{"formula": "AgIn2Se3I", "sg": "P1", "xc": "r2SCAN+rVV10", "magnetic moment per atom [μB/atom]": 0.0}
{"formula": "Mg2NiPdSb2", "sg": "P-4m2, tetragonal", "xc": "r2SCAN+rVV10", "D_calc [g/cm³]": 6.55, "ΔE vs. competing phases [meV atom⁻¹]": -6, "cohesive energy [eV atom⁻¹]": 3.65, "N(E_F) [per eV per atom]": 0.36}
{"formula": "Cu2ZnGa", "sg": "Pmmn, orthorhombic", "xc": "PBEsol, quasi-harmonic to first order", "mean linear thermal expansivity at 300 K calculated with the PBEsol functional [10⁻⁶/K]": 19.1, "Grüneisen γ (PBEsol, 300 K)": 2.32, "(∂P/∂T)_V at 300 K from PBEsol [MPa/K]": 7.27}
{"formula": "Co(OH)2", "sg": "P-3m1", "xc": "r²SCAN", "calculated minimum direct band gap [eV]": 1.42}
{"formula": "RhZn2", "sg": "I4/mmm, tetragonal", "xc": "r²SCAN", "D_calc [g/cm³]": 9.61, "ΔE vs. competing phases [meV atom⁻¹]": 55, "cohesive energy [eV atom⁻¹]": 3.17, "N(E_F) [per eV per atom]": 0.24}
{"formula": "CsNbOBr4", "sg": "C2, monoclinic", "xc": "r2SCAN+rVV10", "D_calc [g/cm³]": 4.52, "ΔE vs. competing phases [meV atom⁻¹]": 14, "cohesive energy [eV atom⁻¹]": 4.06}
{"formula": "TaSiC2", "sg": "P3m1, trigonal", "xc": "PET-MAD-S 1.6 (machine-learned potential)", "lowest optical phonon frequency at Γ (imaginary shown as negative) [cm⁻¹]": 181.0}
{"formula": "B2 ZrRu", "sg": "Pm-3m", "xc": "GGA-PBE", "D_calc [g/cm³]": 9.14, "ΔE vs. competing phases [meV atom⁻¹]": -280, "cohesive energy [eV atom⁻¹]": 7.13, "N(E_F) [per eV per atom]": 0.27}
{"formula": "MgZn2O3", "sg": "I-4m2, tetragonal", "case": "+1.5% [001] uniaxial strain", "xc": "RPBE+D3", "V/N [A^3/atom]": 12}
{"formula": "Ti5Ge3", "sg": "P63/mcm, hexagonal", "xc": "isotropic Eliashberg theory in r2SCAN", "isotropic Eliashberg T_c (r2SCAN) [K]": 0.0}
{"formula": "Ca2ZnP2", "sg": "I4/mmm, tetragonal", "xc": "GGA-PBEsol", "lowest optical phonon frequency at Γ (imaginary shown as negative) [cm⁻¹]": 63.90}
{"formula": "BaCd3O4", "sg": "Pm-3m, cubic", "xc": "GGA-PBEsol", "Hill-averaged shear modulus G_H [GPa]": 38.97, "E_VRH [GPa]": 104.8, "highest zone-center phonon frequency of the computed cell [cm⁻¹]": 457.5, "ν_H": 0.344, "isotropic aggregate V_P [km s⁻¹]": 4.704, "transverse acoustic velocity v_T in polycrystalline form [km s⁻¹]": 2.291}
{"formula": "SrPt2Bi2", "sg": "P21/m, monoclinic", "xc": "r2SCAN+rVV10", "magnetic moment per atom [μB/atom]": 0.0}
{"formula": "Tl5(HPO3)(PO4)", "sg": "P1", "xc": "r2SCAN+rVV10", "dn_avg/dP [10⁻³ per GPa]": 81.54, "highest AO figure of merit for longitudinal acoustic waves [10⁻¹⁵ s³/kg]": 212.7, "max. Brillouin FOM (n⁷p²/ρv) [10⁻⁹ m² s/kg]": 1600.7}
{"formula": "Cs3Ag2SnAs3", "sg": "P-62m", "xc": "HSE", "calculated band gap [eV]": 0.4}
{"formula": "ordered K1.75Na0.25O", "sg": "P-43m, cubic", "xc": "GGA-PBEsol", "mean electronic dielectric constant ε_∞": 3.235, "direction-averaged n(0)": 1.799, "refractive index difference n_e − n_o": 0.000}
{"formula": "CaCl2", "sg": "C2/m, monoclinic", "xc": "HSE", "calculated minimum direct band gap [eV]": 6.83, "D_calc [g/cm³]": 1.83, "ΔE vs. competing phases [meV atom⁻¹]": 45, "experiment": "CaCl2 (Pnnm): band gap 10.5 eV (single crystal, XPS and quantum yield), density 2.15 g/cm³ (given as specific gravity)"}
{"formula": "B1 PbS", "case": "P = 1 GPa", "xc": "r²SCAN", "calculated band gap [eV]": 0.6, "experiment": "PbS (Fm-3m) at ambient pressure: band gap 0.4 eV (298 K)"}
{"formula": "NaAg3I4", "sg": "P-43m", "xc": "r2SCAN+rVV10", "D_calc [g/cm³]": 4.86, "ΔE vs. competing phases [meV atom⁻¹]": 56, "cohesive energy [eV atom⁻¹]": 2.57}
{"formula": "BiCuIn2Te2", "sg": "I-4m2", "xc": "HSE", "calculated band gap [eV]": 0.0}
{"formula": "LaPtAl3", "sg": "I4mm, tetragonal", "xc": "GGA-PBE", "ΔH_f [eV atom⁻¹]": -0.8}
{"formula": "wurtzite CdS", "sg": "P63mc, hexagonal", "xc": "HSEsol", "calculated smallest valence-to-conduction band gap at the same k-point [eV]": 2.137, "experiment": "band gap 2.4 eV (bulk)"}
{"formula": "CsClO4", "sg": "I41/amd, tetragonal", "xc": "r²SCAN", "magnetic moment per atom [μB/atom]": 0.0}
{"formula": "Cd4ZnTe5", "sg": "Imm2", "case": "(100) surface, 4.6 Å film", "xc": "GGA-PBE", "mean nearest-neighbour (NN) spacing [Å]": 2.715, "z_max − z_min of the slab's atomic positions [Å]": 2.938, "shortest interatomic contact [Å]": 2.592}
{"formula": "ordered Sn0.75Ge0.25", "sg": "P-4m2, tetragonal", "case": "-0.8% biaxial strain parallel to (001)", "xc": "GGA-PBE", "V/N [A^3/atom]": 33}
{"formula": "Li2O2", "sg": "Pnnm, orthorhombic", "xc": "HSE", "calculated band gap [eV]": 5.3, "experiment": "Li2O2 (P63/mmc): optical gap 3.0 eV (powder, 295 K, UV/Vis diffuse reflectance)"}
{"formula": "fluorite-type PtSn2", "xc": "GGA-PBE", "V/N [A^3/atom]": 24, "experiment": "volume 22.25 Å³/atom (diffraction)"}
{"formula": "Hf3Nb2Si3", "sg": "P63/mcm", "xc": "r²SCAN", "ΔH_f [eV atom⁻¹]": -0.8}
{"formula": "hexagonal WSi2", "case": "substitutional manganese on the tungsten site (Mn(W)), 1/9 substitution", "xc": "r2SCAN+rVV10", "remark": "doubtful: the moment doesn't fit the electron count, so bands are partly filled on this k-mesh", "calculated ε(lowest unoccupied) − ε(highest occupied) [eV]": 0.000}
{"formula": "ZnNbF6", "sg": "Fm-3m, cubic", "xc": "r²SCAN", "remark": "the magnetic order is undecided", "magnetic moment per atom [μB/atom]": 0.0}
{"formula": "LiBi3O4I2", "sg": "Amm2, orthorhombic", "xc": "r2SCAN+D4", "D_calc [g/cm³]": 7.64}
{"formula": "LiMn2Al", "sg": "F-43m", "xc": "r²SCAN", "magnetic moment per atom [μB/atom]": 0.0}